DFT results

Within r²SCAN+rVV10, glassy Si0.95Al0.05O1.34N0.423 (remark: a learned potential made the glass) is found to have a density of 2.50 g cm⁻³.
MoPt2-type VPt2 was studied in MEAM (force field), where its volume per atom equals 14.4 A^3/atom. When it is measured, the volume is 14.39 Å³/atom (diffraction).
KZnScCl6 [No. 163] was studied in r²SCAN+rVV10, where its hull distance equals 15 meV atom⁻¹, its cohesive energy E_c equals 3.74 eV atom⁻¹ and its density equals 2.51 g cm⁻³.
Within r2SCAN, MgAu2In [No. 10] is found to have a lightness (L*) of 93, an a* coordinate in CIELAB color space of 0.00, a yellowness (b*) of 0.00 and a chroma C* of 0.00.
NiAgSe3 [No. 12] was studied in BEEF-vdW (remark: doubtful: it includes the strain energy of another functional's geometry), where its formation energy per atom equals -0.10 eV atom⁻¹.
MnZrI6 [P-31c] was studied in r²SCAN+U+rVV10, where its formation energy per atom equals -0.98 eV atom⁻¹.
zinc-blende BP [F-43m] was studied in B3LYP, where its static k value equals 8.2. Measurements on BP (F-43m) find a static permittivity of 11.
Ti3N [R-3c] was studied in PET-MAD-S 1.6 (machine-learned potential), where its volume per atom equals 13.8 A^3/atom.
La3Cr4AmO12 [No. 6] was studied in r²SCAN+U, where its calculated energy band gap equals 0.64 eV.
AuScS2 [No. 166] was studied in r²SCAN+rVV10, where its volume per atom equals 22.4 A^3/atom.
Within r2SCAN, La8Rh3Ir [No. 8] is found to have a 5d orbital population per La atom (occupied states) of 2.1, a centroid of the occupied La 5d PDOS (E_F = 0) of -1.78 eV, a 4f orbital population per La atom (occupied states) of 0.2, a centroid of the occupied La 4f PDOS (E_F = 0) of -2.08 eV, a 4d orbital population per Rh atom (occupied states) of 8.3 and a centroid of the occupied Rh 4d PDOS (E_F = 0) of -2.75 eV.
YCoP [No. 109] was studied in r2SCAN, where its unscreened plasma frequency equals 3.11 eV, its √⟨v_F²⟩ equals 2.94 ×10⁵ m/s, its resistivity–mean free path product (ρλ) equals 17.0 ×10⁻¹⁶ Ω m², its lowest plasma frequency ω_p equals 2.94 eV, its highest plasma frequency ω_p in any direction equals 3.20 eV and its resistivity–mean free path product along the best axis equals 15.3 ×10⁻¹⁶ Ω m².
Within r2SCAN, RbBa2P5O15 [No. 7] is found to have a hole effective mass at 5° from the c axis of 31 m_e and a b-axis hole mass m_h,b of 43 m_e.
Within r2SCAN, CdNpF6 [R-3] is found to have a volume per atom of 17.7 A^3/atom.
Within PET-MAD, harmonic, on a structure that the potential relaxed and DFT didn't, Rh2OS2 [P3221] is found to have a minimum optical mode frequency at Γ from a machine-learning force field (MLFF, imaginary modes negative) of 157 cm^-1, an ω_max(Γ) (MLIP, no LO-TO splitting) of 652 cm^-1, a lowest cell-doubling zone-boundary phonon frequency (MLIP, imaginary modes shown as negative) of 92 cm^-1, a most negative phonon frequency (MLIP, 0 if no imaginary modes) of 0 cm^-1, a phonon ω_max (MLIP) of 679 cm^-1 and a ⟨ω_ph⟩ (ML potential) of 321 cm^-1.
Within r²SCAN+rVV10, Ba4AgAu [No. 15] is found to have a volume per atom of 48.8 A^3/atom.
CrOs3 [No. 59] was studied in MACE-MPA-0 (machine-learned potential), where its volume per atom equals 13.7 A^3/atom.
SiGe covered by a-Tm2O3 was studied in r²SCAN with hybrid band edges (remark: a learned potential made the glass; this method failed its lab check; 4f levels left out), where its conduction band offset (CBO, barrier for electrons) equals 2.409 eV and its valence band offset (VBO, barrier for holes) equals 2.367 eV.
Within r2SCAN, pyrite-type MgSe2 [No. 205] (T = 600 K) is found to have a cubic-to-harmonic force ratio in percent at classical thermal displacements of 28, a percent 4-phonon contribution to τ⁻¹ of heat-carrying phonons of 17 and a Wigner coherence term as a percentage of total κ_L of 7.
Within SG4, Sc5Ga3N8 [P4mm] (remark: doubtful: the gap is so narrow that the bands may be inverted) is found to have a hole effective mass (harmonic mean over directions) of 0.359 m_e.
C11H14N2O2 [No. 15] was studied in r²SCAN+rVV10, where its hole effective mass at 4° from the c axis equals 6.2 m_e and its effective mass of holes at 4° to the bc-plane normal equals 40 m_e.
Na2BiInTe4 [No. 10] was studied in MACE-MPA-0 (machine-learned potential) (remark: without LO-TO splitting), where its maximum zone-center phonon frequency (no LO-TO splitting) equals 135 cm^-1.
Within r2SCAN, Sc10Ge3Bi3 [No. 189] is found to have a PDOS(E_F) of scandium 3d orbitals per eV per atom of Sc of 1.09, a PDOS(E_F) of germanium 4s orbitals per eV per atom of Ge of 0.003, a PDOS(E_F) of germanium 4p orbitals per eV per atom of Ge of 0.066, a PDOS(E_F) of bismuth 6s orbitals per eV per atom of Bi of 0.004 and a PDOS(E_F) of bismuth 6p orbitals per eV per atom of Bi of 0.055.
Within MACE-MPA-0 (machine-learned potential), Cu3AsS4 [No. 215] is found to have a volume per atom of 18.7 A^3/atom. Experiment gives Cu3AsS4 (Pmn21) a volume of 18.46 Å³/atom (diffraction).
Cu4Au3Zn4 [No. 71] was studied in r2SCAN, where its ρλ figure of merit along the worst transport axis equals 13.6 ×10⁻¹⁶ Ω m².
ordered CaCuSb0.25As0.75 [No. 107] was studied in OFR2, where its volume per atom equals 19.8 A^3/atom.
Holes in MgMoTeO6 [P21212] was studied in r²SCAN with spin–orbit coupling, where its Seebeck coefficient S at T = 600 K and doping concentration 1e+18 cm⁻³ equals 834 μV/K, its Seebeck coefficient S at T = 600 K and doping concentration 1e+19 cm⁻³ equals 636 μV/K, its Seebeck coefficient S at T = 600 K and doping concentration 1e+20 cm⁻³ equals 437 μV/K and its Seebeck coefficient S at T = 600 K and doping concentration 1e+21 cm⁻³ equals 238 μV/K.
HfZrO4 [Pmmn] (2 + 2 superlattice) was studied in HSE06, where its calculated energy band gap equals 5.86 eV.
Within HSE06, SrSnSe2 [No. 166] is found to have a calculated energy band gap of 1.59 eV.
Within r²SCAN+U, tetragonal PbVO3 is found to have a MFP above which phonons contribute half of κ_L at 300 K from the Boltzmann transport equation with r²SCAN+U of 83.8 nm, a relative weight of four-phonon processes in the scattering of heat-conducting phonons at 300 K (r2SCAN+U Boltzmann transport) of 9.1 % and an increase in κ_L for isotopically pure versus natural material at 300 K in r2SCAN+U of 0.3 %.
hexagonal GST-147 [No. 164] was studied in r²SCAN+rVV10, where its asymmetry parameter η of the Ge EFG tensor equals 0.00.
Within r²SCAN+U, Mg2InMoO6 [No. 1] (T = 600 K) is found to have a lattice component of thermal conductivity (κ_l) of 3.3 W/(m K), a k_L (no isotope scattering) of 3.3 W/(m K), a phonon thermal conductivity for a grain size of 100 nm of 2.7 W/(m K), a lattice component of thermal diffusivity of 0.96 mm²/s, a C_V per unit volume of 3.45 MJ/(m³ K) and a C_v-weighted anharmonic phonon linewidth as % of frequency of 4.5.